{"formula": "zinc cyanamide", "sg": "P42/mmc, #131", "xc": "HSE06, of the electrons alone, at long wavelengths", "birefringence magnitude": 0.595, "refractive index": 1.826}
{"formula": "BaAuP", "sg": "P63/mmc, #194", "xc": "PBEsol", "lowest Γ-point phonon frequency excluding acoustic modes (imaginary reported as negative) [cm-1]": 56.65}
{"formula": "SrSi2", "sg": "P6/mmm", "xc": "r2SCAN", "theoretical density [g/cm^3]": 3.50, "cohesive energy (E_coh) [eV/atom]": 4.07, "electronic density of states at the Fermi level N(E_F) [per eV per atom]": 0.58, "experiment": "SrSi2 (phase not stated): density = 3.35 g/cm³ (cubic)"}
{"formula": "EuCdSi", "sg": "P63/mmc, #194", "xc": "r2SCAN", "theoretical density [g/cm^3]": 6.60, "cohesive energy (E_coh) [eV/atom]": 3.10, "electronic density of states at the Fermi level N(E_F) [per eV per atom]": 0.31}
{"formula": "Cd3AsAt3", "sg": "Amm2, #38", "xc": "r2SCAN", "theoretical density [g/cm^3]": 6.24, "signed distance to the hull of all other phases (positive above) [meV/atom]": 8}
{"formula": "Gd2Pt2BiSb", "sg": "P-4m2, #115", "xc": "r2SCAN", "volume [Å3/atom]": 25}
{"formula": "sodium azide", "sg": "R-3m, #166", "case": "+0.8% biaxial strain in the (0001) plane", "xc": "HSE06@PBE", "computed VBM–CBM gap [eV]": 5.3}
{"formula": "BaCa3Pt", "sg": "Pm-3m, #221", "xc": "r2SCAN", "formation energy per atom [eV/atom]": -0.5}
{"formula": "B2 ZrRu", "sg": "Pm-3m, #221", "case": "at 2 GPa", "xc": "PBE", "DOS near E_F (about ±0.2 eV) [states/eV per atom]": 0.312, "average v_F [10⁵ m/s]": 6.700, "directionally averaged bare plasma frequency [eV]": 4.764, "product of resistivity and electron mean free path, averaged over directions [10⁻¹⁶ Ω m²]": 16.68}
{"formula": "La4Pt5Bi", "sg": "P4/m, #83", "case": "no spin", "xc": "PBE", "theoretical density [g/cm^3]": 11.73, "electronic density of states at the Fermi level N(E_F) [per eV per atom]": 0.50}
{"formula": "gallium(II) sulfide", "case": "two-dimensional crystal, two layers, parallel, S over S", "xc": "MS2", "ionisation energy [eV]": 6.3}
{"formula": "NbRu2Be", "sg": "Fm-3m, #225", "xc": "r2SCAN", "theoretical density [g/cm^3]": 9.34, "cohesive energy (E_coh) [eV/atom]": 6.05, "electronic density of states at the Fermi level N(E_F) [per eV per atom]": 0.69}
{"formula": "wurtzite cadmium selenide", "sg": "P63mc, #186", "case": "at 1 GPa", "xc": "PBEsol", "m_h* (harmonic average over directions) [m0]": 0.170, "G_H [GPa]": 14.03, "Young's modulus E in the Hill approximation [GPa]": 38.87, "elastic tensor component C11 [GPa]": 76.30, "elastic tensor component C12 [GPa]": 49.74, "experiment": "CdSe (P63mc) at ambient pressure: hole mass = 0.6 m_e, shear modulus = 15.3 GPa, Young's modulus = 42 GPa, C11 = 74.9 GPa (single crystal, 298 K), C12 = 46.09 GPa (single crystal, 300 K)"}
{"formula": "Sb4Se3Te3", "sg": "Pm, #6", "case": "two-dimensional crystal, 1 layer", "xc": "PBE+D3(BJ)", "cleavage energy [J m-2]": 0.5}
{"formula": "bismuth(III) telluride", "case": "two-dimensional crystal, two layers, parallel, Te over a deeper Te", "xc": "r2SCAN+rVV10", "bilayer E_bind per unit area [J m-2]": 0.289}
{"formula": "TlCrCl3", "sg": "C2/c, #15", "xc": "HSE06", "computed VBM–CBM gap [eV]": 3.1}
{"formula": "IrRhCu6", "sg": "P-6m2, #187", "xc": "MACE-MPA-0 (machine-learned potential)", "remark": "without LO-TO splitting", "highest phonon wavenumber at q = 0 (without LO–TO splitting) [cm-1]": 232}
{"formula": "NaZnN3Te", "sg": "Aem2, #39", "xc": "r2SCAN", "volume [Å3/atom]": 16}
{"formula": "MgPt2Al", "sg": "P4/mmm, #123", "xc": "r2SCAN", "formation energy per atom [eV/atom]": -1.0}
{"formula": "Hg4BClF3", "sg": "Pm, #6", "xc": "r2SCAN+rVV10", "theoretical density [g/cm^3]": 7.26, "cohesive energy (E_coh) [eV/atom]": 2.91, "electronic density of states at the Fermi level N(E_F) [per eV per atom]": 0.08}
{"formula": "K4RhO5", "sg": "I4", "xc": "r2SCAN", "maximum atomic magnetic moment μ_max [Bohr magnetons]": 1.13, "μ_0M_s [T]": 0.00, "energy gain of the FM state over the most stable alternative spin configuration [meV per magnetic atom]": -7}
{"formula": "Ru3Al", "sg": "Immm, #71", "xc": "PET-OMat-S (machine-learned potential)", "lowest Γ-point phonon frequency excluding acoustic modes (imaginary reported as negative) [cm-1]": 17.57}
{"formula": "triclinic thallium antimony sulfide", "xc": "r2SCAN+rVV10", "computed VBM–CBM gap [eV]": 1.5, "experiment": "band gap = 1.56 eV (300 K, indirect, reflectivity)"}
{"formula": "Li2AgB", "sg": "P-3m1", "xc": "r2SCAN", "volume [Å3/atom]": 14}
{"formula": "SrTh2N2F4", "sg": "I4/mmm, #139", "case": "temperature: 300", "xc": "Boltzmann equation in r2SCAN+rVV10", "isotropic average of the lattice thermal conductivity tensor at 300 K (Boltzmann transport, r2SCAN meta-GGA) [W/m-K]": 7.62}
{"formula": "ErCrO3", "sg": "Pnma", "xc": "PBE", "remark": "4f moments left out", "maximum atomic magnetic moment μ_max [Bohr magnetons]": 2.25, "μ_0M_s [T]": 0.00, "energy gain of the FM state over the most stable alternative spin configuration [meV per magnetic atom]": -38, "experiment": "ordered moment = 5.2 μB (for Er, 4.2 K)"}
{"formula": "hcp Al", "sg": "P63/mmc", "case": "(11-20) surface, 8.5 Å film", "xc": "PBEsol", "remark": "doubtful: it includes the strain energy of another functional's geometry", "surface energy σ [J m-2]": 1.1, "experiment": "Al (fcc, Fm-3m): mean surface energy = 1.14 J/m²"}
{"formula": "YTl2O", "sg": "P4/nmm", "xc": "r2SCAN+rVV10", "current spin polarization (I_maj − I_min)/(I_maj + I_min) [%]": 0.0, "v_F (rms) [10⁵ m/s]": 10.09, "ω_p,min over all directions [eV]": 1.06, "resistivity–mean free path product [10⁻¹⁶ Ω m²]": 16.7, "resistivity times electron mean free path along the axis where the product is smallest [10⁻¹⁶ Ω m²]": 11.4, "ρλ along the worst axis [10⁻¹⁶ Ω m²]": 246.5}
{"formula": "titanium(IV) sulfide", "sg": "P-3m1, #164", "case": "two-dimensional crystal, 1 layer", "xc": "LDA", "cleavage energy [J m-2]": 0.4}
{"formula": "Pt2In3", "sg": "P-3m1, #164", "xc": "r2SCAN", "theoretical density [g/cm^3]": 12.13, "signed distance to the hull of all other phases (positive above) [meV/atom]": 6, "cohesive energy (E_coh) [eV/atom]": 4.31, "electronic density of states at the Fermi level N(E_F) [per eV per atom]": 0.20}
{"formula": "GaAlAs2", "sg": "R3m, #160", "xc": "r2SCAN+rVV10", "computed minimum vertical gap between the valence and conduction bands [eV]": 1.53}
{"formula": "MgAl2S4", "sg": "P-3m1", "xc": "r2SCAN", "theoretical density [g/cm^3]": 2.32, "signed distance to the hull of all other phases (positive above) [meV/atom]": 27, "cohesive energy (E_coh) [eV/atom]": 4.33}